First-principles data

formula & symmetry & case & functional & remark & result & observed \\
\hline
Pb(111) on Sn-ended CaSnO3(010) (orthorhombic perovskite structure) & - & - & r²SCAN+rVV10 & this method failed a lab check: a work of adhesion's change between two substrates & interfacial work of separation 0.89 J m⁻²; work of adhesion W_ad (at most 2γ_metal) 0.89 J m⁻²; angle of contact 23 degrees & - \\
MgCd2S3 & Imm2 & - & r2SCAN meta-GGA & - & ⟨q_Bader⟩(Mg) 1.68 e; ⟨q_Bader⟩(Cd) 0.94 e; ⟨q_Bader⟩(S) -1.18 e & - \\
BaPbGeS4 & P21/m & - & r²SCAN+rVV10 & - & hull distance 0.0 meV per atom; cohesive energy E_c 4.26 eV per atom; theoretical density 4.95 g/cc; formation enthalpy with spin-orbit coupling -1.125 eV per atom & - \\
CaBiSbO6 & P-31c & T/K = 600 & r2SCAN meta-GGA & - & phonon thermal conductivity along the a axis 4.4 W/m·K; b-direction phonon thermal conductivity k_ph 4.4 W/m·K; lattice part of the thermal conductivity along c 1.9 W/m·K & - \\
junction between GaAs and GeSn (Sn content 3.125%), coherently strained to (110)-oriented Ge & - & - & HSE06 + SOC & this method failed a lab check: barrier for electrons & conduction band step from GaAs to Ge0.96875Sn0.03125 -0.076 eV & - \\
Ti4AlSn & C2/m & 119Sn Mössbauer spectrum & r2SCAN meta-GGA & - & isomeric shift of Sn referred to CaSnO3 or SnO2 1.65 mm/s; Mössbauer quadrupole splitting of tin -1.11 mm/s; Sn-site V_zz 13.4 ×10²¹ V/m²; Sn-site field-gradient asymmetry parameter 0.11 & - \\
NaPrTe2 & R-3m & - & r²SCAN+rVV10 & - & mean atomic volume 33.3 A^3/atom & NaPrTe2 (Fd-3m): volume 33.19 Å³/atom (diffraction) \\
YZr4N4 & C2/m & - & r2SCAN meta-GGA & - & shear modulus 119 GPa; Young's modulus 298 GPa & - \\